monoclinic LiPtBr₄ (P2₁/c); r2SCAN+rVV10; mh* along b: 4.7 m₀; hole mass along an axis tilted 12° from [10−1]: 15 m₀; hole mass along an axis tilted 22° from [101]: 39 m₀
rhombohedral CsGeCl3 (R3m); r2SCAN and r2SCAN+rVV10; max. polar LO freq.: 293 cm⁻¹
orthorhombic BeGeN₂ (Pmc2₁); HSE06; theoretical direct band gap: 4.86 eV; theoretical SOC-corrected band gap: 4.86 eV; ρ_calc: 4.99 g/cm^3; decomposition energy (negative if stable): -152 meV per atom [experiment: band gap = 4.9 eV (powder, diffuse reflectance)]
monoclinic AlBiSe (P2₁/m); LDA (remark: without LO-TO splitting); maximum zone-center phonon frequency (no LO-TO splitting): 388 cm⁻¹